Benchmark for hcp Sc

C66
- calculated, LDA: 37 GPa
- calculated, optB86b-vdW: 33.2 GPa
- calculated, r²SCANh: 36.4 GPa
- calculated, vdW-DF3-opt2: 33.5 GPa
- calculated, r²SCAN+D4: 33.2 GPa
- calculated, vdW-DF-cx: 33.6 GPa
- calculated, revTPSS: 33.1 GPa
- calculated, HSE06: 34.4 GPa
- calculated, PBE0: 38 GPa
- calculated, r²SCAN: 32.8 GPa
- calculated, GGA-PBEsol: 34.2 GPa
- calculated, rVV10: 32.2 GPa
- calculated, GGA-PBE: 31.5 GPa
- calculated, revPBE: 28.9 GPa
- lab: 26.8 GPa (hcp, single crystal, 298 K)
- lab: 29.8 GPa (hcp, 300 K)

C12
- calculated, PBE0: 44.9 GPa
- calculated, GGA-PBE: 37.8 GPa
- calculated, optB86b-vdW: 39.1 GPa
- calculated, BLYP: 34.6 GPa
- calculated, GGA-PBEsol: 39.04 GPa
- calculated, LDA: 40.6 GPa
- calculated, r²SCAN0: 44 GPa
- calculated, PET-OMat-S (machine-learned potential): 35.63 GPa
- calculated, r²SCAN: 43.83 GPa
- calculated, revPBE: 31.7 GPa
- calculated, revPBE+D3: 39.1 GPa
- calculated, optB88-vdW: 38.7 GPa
- calculated, HSE06: 46.4 GPa
- calculated, AM05: 38.6 GPa
- lab: 44.8 GPa (single crystal, 300 K)
- lab: 39.7 GPa (295 K, measured values compiled by Hearmon)
- lab: 45.7 GPa (hcp, single crystal, 298 K)

Transverse speed of sound
- calculated, MS2: 3.6 km/s
- calculated, r²SCAN+D3: 3.54 km/s
- calculated, RPBE: 3.16 km/s
- calculated, revTPSS: 3.31 km/s
- calculated, r²SCAN+rVV10: 3.54 km/s
- calculated, PET-MAD-S 1.6 (machine-learned potential): 3.43 km/s
- calculated, revPBE+D3: 3.34 km/s
- calculated, GGA-PBE: 3.237 km/s
- calculated, rev-vdW-DF2: 3.28 km/s
- calculated, SCAN: 3.36 km/s
- calculated, r²SCAN: 3.058 km/s
- calculated, GGA-PBEsol: 3.301 km/s
- calculated, LDA: 3.33 km/s
- calculated, vdW-DF3-opt2: 3.28 km/s
- lab: 3.07 km/s (polycrystal, transducer transit time)

Cohesive energy
- calculated, r²SCAN+rVV10: 4.21 eV/atom
- calculated, r²SCAN: 4.03 eV/atom
- calculated, GGA-PBE: 4.12 eV/atom
- lab: 377.8 kJ/mol, or 3.916 eV per atom

Poisson's ratio
- calculated, HSE06: 0.219
- calculated, GGA-PBE: 0.256
- calculated, PBE+D3: 0.248
- calculated, LDA: 0.252
- calculated, vdW-DF2: 0.261
- calculated, MS2: 0.228
- calculated, PET-OMAD-S (machine-learned potential): 0.278
- calculated, BLYP: 0.256
- calculated, AM05: 0.249
- calculated, PET-OMat-S (machine-learned potential): 0.289
- calculated, PBE0: 0.209
- calculated, r²SCANh: 0.216
- calculated, GGA-PBEsol: 0.25
- calculated, r²SCAN: 0.277
- lab: 0.279 (α)

Density
- calculated, GGA-PBE: 3.03 g/cm³
- calculated, r²SCAN: 2.99 g/cm³
- calculated, LDA: 3.311 g/cm³
- calculated, GGA-PBEsol: 3.158 g/cm³
- calculated, r²SCAN+rVV10: 3.02 g/cm³
- calculated, rev-vdW-DF2: 3.12 g/cm³
- lab: 2.99 g/cm³ (hexagonal, 298 K)
- lab: 3.01 g/cm³
- lab: 3 g/cm³ (298 K)
- lab: 2.989 g/cm³ (hexagonal close packed, 298 K)